First-principles data

| Formula | Space group | Method | Volume [Å³ per atom] | experiment |
|---|---|---|---|---|
| BaUS3 | Imma, No. 74 | r2SCAN+rVV10 | 28.2 | BaUS3 (Pnma): volume 27.70 Å³/atom (100 K, diffraction) |
| AuIn | Cmcm, No. 63 | DFT-PBEsol | 20.5 | - |